Ag by DFT-PBEsol → mean linear thermal expansivity at 300 K 16.63 10⁻⁶/K, Gruneisen gamma at 300 K 2.454, heat capacity C_p at 300 K 25.32 J/(mol K), entropy at 298.15 K 41.29 J/(mol K); vs observed: linear thermal expansion coefficient = 19.7 10⁻⁶/K, Grüneisen parameter = 2.4 (close-packed), heat capacity = 25.35 J/(mol K) (298.2 K, calorimetry), standard entropy = 42.55 J/(mol K) (native silver, 298 K)
BGaP2 (P-4m2, no. 115) by PET-OMAD-S (machine-learned potential) → wavenumber of the lowest-lying optical phonon at the Brillouin zone centre (negative if imaginary) 157.6 cm⁻¹, mean linear thermal expansivity at 300 K 4.656 10⁻⁶/K, basal-plane linear expansion coefficient α_⊥ at 300 K 2.928 10⁻⁶/K, linear thermal expansion coefficient parallel to the c axis at 300 K 8.113 10⁻⁶/K, Gruneisen gamma at 300 K 0.774, heat capacity C_p at 300 K 77.00 J/(mol K)
KCdP (P-6m2), element: K by PBEsol, harmonic, at constant volume → isochoric heat capacity at T = 298 K from harmonic lattice dynamics (DFT-PBEsol) 71.1 J/(mol K)
zinc-blende ZnS (F-43m) by DFT-PBEsol → mean linear thermal expansivity at 300 K 6.282 10⁻⁶/K, Gruneisen gamma at 300 K 0.776, heat capacity C_p at 300 K 45.10 J/(mol K), entropy at 298.15 K 58.58 J/(mol K); vs observed: linear thermal expansion coefficient = 6.36 10⁻⁶/K (zincblende, 300 K), Grüneisen parameter = -0.14 (zincblende, low-temperature limit, from thermal expansion), heat capacity = 46 J/(mol K) (sphalerite), standard entropy = 57.7 J/(mol K) (cubic, 298 K)
nickeline (NiAs) (P63/mmc, no. 194), under 8 GPa by DFT-PBEsol → wavenumber of the lowest-lying optical phonon at the Brillouin zone centre (negative if imaginary) 135.5 cm⁻¹, mean linear thermal expansivity at 300 K 9.353 10⁻⁶/K, Gruneisen gamma at 300 K 1.824, heat capacity C_p at 300 K 47.76 J/(mol K), entropy at 298.15 K 62.46 J/(mol K); vs observed: NiAs (P63/mmc) at ambient pressure: standard entropy = 45.38 J/(mol K) (single crystal, 298.15 K)
RbZn4P3 (P4/mmm, no. 123) by PBEsol, harmonic → PBEsol highest phonon frequency ω_max 318 cm⁻¹, most negative phonon frequency (PBEsol, 0 if no imaginary modes) 0 cm⁻¹, lowest ω_opt(Γ) (PBEsol, negative if imaginary) 52 cm⁻¹, isochoric heat capacity at T = 298 K from harmonic lattice dynamics (DFT-PBEsol) 187.2 J/(mol K), phonon band centre of the Rb sublattice (DFT-PBEsol) 65 cm⁻¹, PBEsol rms displacement of Rb along one axis at 298 K 0.153 Å
Al2SbAs (P-4m2) by DFT-PBEsol → mean linear thermal expansivity at 300 K 4.072 10⁻⁶/K, Gruneisen gamma at 300 K 0.525, heat capacity C_p at 300 K 90.12 J/(mol K), entropy at 298.15 K 122.60 J/(mol K)
BiTaS2 (P63/mmc, no. 194), element: Bi by PBEsol, harmonic → PBEsol first phonon gap edge ratio (upper/lower, 1 if gapless) 1.86, PBEsol zero-point energy 38.3 meV/atom, vibrational entropy at 298 K (PBEsol) 132.4 J/(mol K), isochoric heat capacity at T = 298 K from harmonic lattice dynamics (DFT-PBEsol) 89.6 J/(mol K), phonon band centre of the Bi sublattice (DFT-PBEsol) 59 cm⁻¹
AlBN2 (P-4m2) by DFT-PBEsol → entropy at 298.15 K 29.944 J/(mol K)
VAs (P63/mmc, no. 194) by PET-OMAD-S (machine-learned potential) → wavenumber of the lowest-lying optical phonon at the Brillouin zone centre (negative if imaginary) 189.3 cm⁻¹, mean linear thermal expansivity at 300 K 10.20 10⁻⁶/K, basal-plane linear expansion coefficient α_⊥ at 300 K 15.30 10⁻⁶/K, linear thermal expansion coefficient parallel to the c axis at 300 K 0.019 10⁻⁶/K, Gruneisen gamma at 300 K 1.659, heat capacity C_p at 300 K 45.90 J/(mol K)
LiCoSe2 (R-3m, no. 166) by PET-OMAD-S (machine-learned potential) → wavenumber of the lowest-lying optical phonon at the Brillouin zone centre (negative if imaginary) 154.6 cm⁻¹, mean linear thermal expansivity at 300 K 24.25 10⁻⁶/K, Gruneisen gamma at 300 K 1.670, heat capacity C_p at 300 K 96.00 J/(mol K), entropy at 298.15 K 122.76 J/(mol K)
NbSb2 (C2/m, no. 12) by DFT-PBEsol → wavenumber of the lowest-lying optical phonon at the Brillouin zone centre (negative if imaginary) 94.26 cm⁻¹, mean linear thermal expansivity at 300 K 7.714 10⁻⁶/K, Gruneisen gamma at 300 K 1.392, heat capacity C_p at 300 K 72.21 J/(mol K), entropy at 298.15 K 103.02 J/(mol K)
GaInBP3 (P3m1, no. 156) by DFT-PBEsol → wavenumber of the lowest-lying optical phonon at the Brillouin zone centre (negative if imaginary) 56.13 cm⁻¹, mean linear thermal expansivity at 300 K 5.817 10⁻⁶/K, basal-plane linear expansion coefficient α_⊥ at 300 K 7.966 10⁻⁶/K, linear thermal expansion coefficient parallel to the c axis at 300 K 1.519 10⁻⁶/K, Gruneisen gamma at 300 K 0.811, heat capacity C_p at 300 K 126.06 J/(mol K)
Co2Nb4O13 (C2/m, no. 12) by PBEsol, quasi-harmonic to first order, at constant pressure → heat capacity at constant pressure at 300 K by PBEsol 352 J/(mol K)
Pa5SnSb3 (P63/mcm, no. 193) by PBEsol, quasi-harmonic to first order, at constant pressure, with the electrons' part, if any → heat capacity at constant pressure at 300 K by PBEsol 233.1 J/(mol K)
Y2SeS (P4/mmm) by DFT-PBEsol → mean linear thermal expansivity at 300 K 12.43 10⁻⁶/K, Gruneisen gamma at 300 K 1.952, heat capacity C_p at 300 K 97.00 J/(mol K), entropy at 298.15 K 135.40 J/(mol K)
B1 LaSe by PBEsol with the coupling to phonons → electronic heat capacity coefficient γ_el 4.41 mJ/(mol K²); vs observed: Sommerfeld coefficient = 4.4 mJ/(mol K²) (NaCl type, separated from specific heat at medium temperatures)
Li4NF (I41/a, no. 88) by PBEsol, quasi-harmonic to first order, at constant pressure, with the electrons' part, if any → heat capacity at constant pressure at 300 K by PBEsol 115.2 J/(mol K)
KTaTe2 (R3m, no. 160), element: Te by r2SCAN+rVV10, harmonic, at constant volume → harmonic heat capacity C_V at 298 K (r2SCAN) 96.4 J/(mol K)
WVSi4 (P4/mmm, no. 123) by PET-OMAD-S (machine-learned potential) → entropy at 298.15 K 124.08 J/(mol K)
hexagonal La2O2S by DFT-PBEsol → entropy at 298.15 K 131.80 J/(mol K)
KZnAs (P-6m2, no. 187), element: K by r2SCAN, harmonic → r2SCAN first phonon gap ω_top/ω_bottom (no gap = 1) 1, zero-point energy (ZPE) calculated with r2SCAN 24.9 meV/atom, vibrational entropy S_vib at 298 K (r2SCAN) 117.3 J/(mol K), potassium phonon band centre ω_av (r2SCAN) 109 cm⁻¹, mean force constant of K (r2SCAN) 29 N/m, one-dimensional root-mean-square displacement of potassium at 0 K from r2SCAN 0.0648 Å
AlHSe (P21/m, no. 11) by PET-MAD, harmonic, at constant volume, on a structure that the potential relaxed and DFT didn't → harmonic vibrational heat capacity at T = 298 K using a machine-learning force field (MLFF) 51.3 J/(mol K)
Au, under 3 GPa by DFT-PBEsol → mean linear thermal expansivity at 300 K 12.75 10⁻⁶/K, Gruneisen gamma at 300 K 3.024, heat capacity C_p at 300 K 25.50 J/(mol K), entropy at 298.15 K 46.64 J/(mol K); vs observed: Au (Fm-3m) at ambient pressure: Grüneisen parameter = 3.04 (from cV/beta extrapolated to 0 K), heat capacity = 26 J/(mol K) (ordinary temperatures); Au (fcc, Fm-3m) at ambient pressure: linear thermal expansion coefficient = 14 10⁻⁶/K (298 K), standard entropy = 47.4 J/(mol K) (298.15 K)
α-GeTe (R3m) by DFT-PBEsol → wavenumber of the lowest-lying optical phonon at the Brillouin zone centre (negative if imaginary) 70.13 cm⁻¹, mean linear thermal expansivity at 300 K 13.24 10⁻⁶/K, basal-plane linear expansion coefficient α_⊥ at 300 K 16.98 10⁻⁶/K, Gruneisen gamma at 300 K 1.107, heat capacity C_p at 300 K 49.42 J/(mol K), entropy at 298.15 K 89.04 J/(mol K); vs observed: linear thermal expansion coefficient = 23 10⁻⁶/K (298 K), heat capacity = 51.2 J/(mol K) (rhombohedral, 300 K), standard entropy = 89.956 J/(mol K) (298 K)
Nb5B2P (I4/mcm, no. 140) by PBEsol, harmonic → PBEsol first phonon gap edge ratio (upper/lower, 1 if gapless) 1.08, PBEsol zero-point energy 57.6 meV/atom, vibrational entropy at 298 K (PBEsol) 160.8 J/(mol K)
Ba2Fe(CN)6 (P-3) by PBEsol, harmonic, at constant volume → isochoric heat capacity at T = 298 K from harmonic lattice dynamics (DFT-PBEsol) 262 J/(mol K)
LaPO4 (Cmcm, no. 63) by PET-OMat, quasi-harmonic to first order, at constant pressure (on a structure that the potential relaxed and DFT didn't) → C_p at 300 K (MLIP) 105.6 J/(mol K); vs observed: LaPO4 (P21/c): heat capacity = 101.3 J/(mol K) (298 K, calorimetry)
AlNbO4 (C2/c) by PET-OMAD-S (machine-learned potential) → wavenumber of the lowest-lying optical phonon at the Brillouin zone centre (negative if imaginary) 169.4 cm⁻¹, mean linear thermal expansivity at 300 K 8.733 10⁻⁶/K, Gruneisen gamma at 300 K 1.811, heat capacity C_p at 300 K 106.74 J/(mol K), entropy at 298.15 K 85.80 J/(mol K); vs observed: AlNbO4 (C2/m): heat capacity = 98.88 J/(mol K) (polycrystal, 273 K, DSC)
SiS2 (P3221, no. 154) by PET-OMAD-S (machine-learned potential) → entropy at 298.15 K 76.59 J/(mol K); vs observed: SiS2 (Ibam): standard entropy = 80.33 J/(mol K) (298 K)
TcSi (P213, no. 198) by DFT-PBEsol → wavenumber of the lowest-lying optical phonon at the Brillouin zone centre (negative if imaginary) 163.9 cm⁻¹, mean linear thermal expansivity at 300 K 6.333 10⁻⁶/K, Gruneisen gamma at 300 K 1.692, heat capacity C_p at 300 K 44.70 J/(mol K), entropy at 298.15 K 46.92 J/(mol K)
Ta2VB6 (R-3m, no. 166) by PET-OMAD-S (machine-learned potential) → mean linear thermal expansivity at 300 K 6.976 10⁻⁶/K, Gruneisen gamma at 300 K 1.688, heat capacity C_p at 300 K 147.24 J/(mol K), entropy at 298.15 K 127.62 J/(mol K)